Computed values

r2SCAN meta-GGA gives CuZnZr (space group P4_122, No. 91) a largest atomic magnetic moment of 0.73 Bohr magnetons, a volume magnetization μ0M of 0.31 T, a spin polarization ratio at the Fermi energy (absolute value) of 3 % and an energy of the lowest non-ferromagnetic order relative to the ferromagnetic state of 41 meV per magnetic atom. r2SCAN+rVV10 gives MnFeRhCl6 (space group Pnn2) a largest atomic magnetic moment of 4.36 Bohr magnetons, a volume magnetization μ0M of 0.50 T and an energy of the lowest non-ferromagnetic order relative to the ferromagnetic state of 16.9 meV per magnetic atom. r2SCAN+rVV10 gives Ni2O6PbTe (space group Cmcm, No. 63) a largest atomic magnetic moment of 1.63 Bohr magnetons, a volume magnetization μ0M of 0.00 T and an energy of the lowest non-ferromagnetic order relative to the ferromagnetic state of -7 meV per magnetic atom. r2SCAN meta-GGA predicts that Be5Fe (space group P-3m1, No. 164) has a largest atomic magnetic moment of 2.38 Bohr magnetons, a volume magnetization μ0M of 0.50 T, a spin polarization ratio at the Fermi energy (absolute value) of 14 % and an energy of the lowest non-ferromagnetic order relative to the ferromagnetic state of 22 meV per magnetic atom. r2SCAN meta-GGA predicts that B2 MgSc (space group Pm-3m, No. 221) (remark: the magnetic order is undecided) has a largest atomic magnetic moment of 0.19 Bohr magnetons, a volume magnetization μ0M of 0.00 T, a spin polarization ratio at the Fermi energy (absolute value) of 0.0 % and an energy of the lowest non-ferromagnetic order relative to the ferromagnetic state of -1 meV per magnetic atom. r2SCAN meta-GGA predicts that Ba4Cu2Hg2O9 (space group Pmmm, No. 47) has a largest atomic magnetic moment of 0.76 Bohr magnetons, a volume magnetization μ0M of 0.00 T, a spin polarization ratio at the Fermi energy (absolute value) of 0.0 % and an energy of the lowest non-ferromagnetic order relative to the ferromagnetic state of -12 meV per magnetic atom. r2SCAN+U predicts that Mn4NaO8 (space group P1, No. 1) (remark: the magnetic order is undecided) has a largest atomic magnetic moment of 3.24 Bohr magnetons, a volume magnetization μ0M of 0.00 T and an energy of the lowest non-ferromagnetic order relative to the ferromagnetic state of -3 meV per magnetic atom. r2SCAN meta-GGA predicts that BMnTa (space group Cmcm, No. 63) has a largest atomic magnetic moment of 3.31 Bohr magnetons, a volume magnetization μ0M of 0.00 T, a spin polarization ratio at the Fermi energy (absolute value) of 0.0 % and an energy of the lowest non-ferromagnetic order relative to the ferromagnetic state of -45 meV per magnetic atom. DFT (PBE) gives Ga6ThU (space group Fm-3m, No. 225) a largest atomic magnetic moment of 2.12 Bohr magnetons, a volume magnetization μ0M of 0.18 T, a spin polarization ratio at the Fermi energy (absolute value) of 16 % and an energy of the lowest non-ferromagnetic order relative to the ferromagnetic state of 71 meV per magnetic atom. r2SCAN meta-GGA gives Fe4ScSi4V (space group Pmc2_1, No. 26) a largest atomic magnetic moment of 2.20 Bohr magnetons, a volume magnetization μ0M of 0.00 T, a spin polarization ratio at the Fermi energy (absolute value) of 0.0 % and an energy of the lowest non-ferromagnetic order relative to the ferromagnetic state of -57 meV per magnetic atom. r2SCAN+U gives Na6Ni3Sn7O20 (space group P21/m) (remark: the magnetic order is undecided) a largest atomic magnetic moment of 1.69 Bohr magnetons, a volume magnetization μ0M of 0.00 T and an energy of the lowest non-ferromagnetic order relative to the ferromagnetic state of 0.0 meV per magnetic atom. r2SCAN meta-GGA predicts that MnCu (space group P4/mmm) has a largest atomic magnetic moment of 3.92 Bohr magnetons, a volume magnetization μ0M of 0.00 T, a spin polarization ratio at the Fermi energy (absolute value) of 0.0 % and an energy of the lowest non-ferromagnetic order relative to the ferromagnetic state of -19 meV per magnetic atom. r2SCAN meta-GGA gives F6KNaNi2 (space group Cmcm, No. 63) a largest atomic magnetic moment of 1.68 Bohr magnetons, a volume magnetization μ0M of 0.00 T and an energy of the lowest non-ferromagnetic order relative to the ferromagnetic state of -90 meV per magnetic atom. DFT (PBE) predicts that Sr2ScO4 (space group I4/mmm) has a largest atomic magnetic moment of 0.29 Bohr magnetons, a volume magnetization μ0M of 0.11 T, a spin polarization ratio at the Fermi energy (absolute value) of 99 % and an energy of the lowest non-ferromagnetic order relative to the ferromagnetic state of 11 meV per magnetic atom. r2SCAN meta-GGA gives DyRh4Tl3 (space group Im-3m) (remark: 4f moments left out; the magnetic order is undecided) a largest atomic magnetic moment of 0.12 Bohr magnetons, a volume magnetization μ0M of 0.04 T, a spin polarization ratio at the Fermi energy (absolute value) of 23 % and an energy of the lowest non-ferromagnetic order relative to the ferromagnetic state of 2 meV per magnetic atom. HSE06 hybrid DFT gives CrF6PdRb (space group F-43m, No. 216) a largest atomic magnetic moment of 2.48 Bohr magnetons, a volume magnetization μ0M of 0.42 T and an energy of the lowest non-ferromagnetic order relative to the ferromagnetic state of 18 meV per magnetic atom. r2SCAN meta-GGA gives Fe2K4O3 (space group Ama2, No. 40) a largest atomic magnetic moment of 2.52 Bohr magnetons, a volume magnetization μ0M of 0.00 T and an energy of the lowest non-ferromagnetic order relative to the ferromagnetic state of -111 meV per magnetic atom. r2SCAN meta-GGA predicts that Fe4La3NaO12 (space group I4/mmm, No. 139) has a largest atomic magnetic moment of 3.42 Bohr magnetons, a volume magnetization μ0M of 0.00 T, a spin polarization ratio at the Fermi energy (absolute value) of 0.0 % and an energy of the lowest non-ferromagnetic order relative to the ferromagnetic state of -34 meV per magnetic atom. r2SCAN+rVV10 gives BrCaFeO2 (space group P4mm, No. 99) a largest atomic magnetic moment of 3.60 Bohr magnetons, a volume magnetization μ0M of 0.00 T and an energy of the lowest non-ferromagnetic order relative to the ferromagnetic state of -301 meV per magnetic atom. r2SCAN meta-GGA gives BGdO3 (space group P-1, No. 2) a largest atomic magnetic moment of 6.85 Bohr magnetons, a volume magnetization μ0M of 0.00 T and an energy of the lowest non-ferromagnetic order relative to the ferromagnetic state of -1 meV per magnetic atom. Experimentally, BGdO3 (C2/c) has a saturation moment per atom of 1.32 μB (powder, 2 K, magnetisation saturated in 9 T). r2SCAN+U gives F4LiMn (space group R3, No. 146) (remark: the magnetic order is undecided) a largest atomic magnetic moment of 3.24 Bohr magnetons, a volume magnetization μ0M of 0.00 T and an energy of the lowest non-ferromagnetic order relative to the ferromagnetic state of 0.0 meV per magnetic atom. r2SCAN meta-GGA gives LiScTl (space group P6_3/mmc, No. 194) a largest atomic magnetic moment of 0.16 Bohr magnetons, a volume magnetization μ0M of 0.05 T, a spin polarization ratio at the Fermi energy (absolute value) of 44 % and an energy of the lowest non-ferromagnetic order relative to the ferromagnetic state of 1.4 meV per magnetic atom. r2SCAN meta-GGA gives PbPu3 (space group Pm-3m, No. 221) a largest atomic magnetic moment of 5.59 Bohr magnetons, a volume magnetization μ0M of 1.89 T, a spin polarization ratio at the Fermi energy (absolute value) of 83 % and an energy of the lowest non-ferromagnetic order relative to the ferromagnetic state of 139 meV per magnetic atom. r2SCAN meta-GGA predicts that CoMnSn (space group P6_3/mmc, No. 194) has a largest atomic magnetic moment of 3.75 Bohr magnetons, a volume magnetization μ0M of 1.17 T, a spin polarization ratio at the Fermi energy (absolute value) of 12 % and an energy of the lowest non-ferromagnetic order relative to the ferromagnetic state of 24 meV per magnetic atom. In the lab, it shows a saturation moment per atom of 0.7 μB (Ni2In type).